Pd2Si (palladium silicide) (space group P4/nmm, #129)
functional: r2SCAN+SOC
V/N: 14.6 A^3/atom
experiment: Pd2Si (P-62m): volume = 13.94 Å³/atom (diffraction)

Zn9Pd3Y (space group C2/m, #12)
functional: r²SCAN
V/N: 15.6 A^3/atom

Mg2IrCuN2 (space group Pmmm)
functional: HSE06
V/N: 13.5 A^3/atom

α-Zr5Si4
functional: r²SCAN
V/N: 18.5 A^3/atom

Al4Ru6SiGe (space group C2/m, #12), -1% uniaxial strain along [100]
functional: r²SCAN
V/N: 13.0 A^3/atom

Mg3Au2Zn7 (space group R-3m)
functional: r²SCAN
V/N: 16.4 A^3/atom

In2Hf (space group Pnma, #62)
functional: r²SCAN
V/N: 21.9 A^3/atom

Cd2SrK2Te4 (space group C2/m, #12), -2.4% biaxial strain in the (010) plane
functional: PBEsol
V/N: 34.0 A^3/atom

C12H20BPSi (space group P21)
functional: r2SCAN+rVV10
V/N: 8.9 A^3/atom

Zn2NCl (space group I-42d)
functional: r²SCAN
V/N: 16.4 A^3/atom

KB5O9H2 (space group P21/c, #14)
functional: r²SCAN
V/N: 10.9 A^3/atom
experiment: volume = 10.90 Å³/atom (100 K, diffraction)

Ta2Mg2O5 (space group P-1, #2)
functional: r²SCAN
V/N: 11.2 A^3/atom

PaV2Si2C (space group I4/mmm)
functional: r²SCAN
V/N: 16.0 A^3/atom

TiAl2Mn5K3O16 (space group P1, #1)
functional: r2SCAN+rVV10
V/N: 13.4 A^3/atom

GaTaPd2 (space group P4/mmm, #123)
functional: r²SCAN
V/N: 15.2 A^3/atom

Ga6Pd2Ni2Ca (space group Amm2, #38)
functional: r²SCAN
V/N: 15.8 A^3/atom

Pb7S3Se3Te (space group R3m, #160), +1% biaxial strain in the (0001) plane
functional: r²SCAN
V/N: 29.2 A^3/atom

Sc3N2 (space group C2/m, #12)
functional: r2SCAN+rVV10
V/N: 14.0 A^3/atom

PtIrSi2 (space group Pmc21, #26), 1 + 1 superlattice
functional: HSEsol
V/N: 14.2 A^3/atom

Sc3MgGeN5 (space group Cmc21, #36)
functional: r²SCAN
V/N: 11.3 A^3/atom

Ca3Ga3TaSi2O14 (CTGS) (space group P321, #150)
functional: r2SCAN0
V/N: 12.2 A^3/atom
experiment: volume = 12.35 Å³/atom (diffraction)

Y6Sb3AsS2 (space group C2/m)
functional: r2SCAN+rVV10
V/N: 25.7 A^3/atom

GaIn3N2SbP (space group Cm, #8)
functional: PET-OMAD-S (machine-learned potential)
V/N: 20.6 A^3/atom

C10H10O4S2 (space group P-1), at 2 GPa
functional: HSE06+D3
V/N: 9.0 A^3/atom
experiment: C10H10O4S2 (P-1) at ambient pressure: volume = 10.29 Å³/atom (296 K, diffraction)